Simulation summary

Compound  Space group  Case  Theory  Total (electronic + ionic) dielectric constant  experiment
HfTiZr2O8  I-42m  +0.75% biaxial strain in the (110) plane  DFT-PBE  38.4  -
NaCl-type caesium fluoride  -  biaxial ε_∥ = +4.5%, (001) plane  DFT-PBEsol  19.1  unstrained CsF (Fm-3m): static permittivity 8.08 (293 K)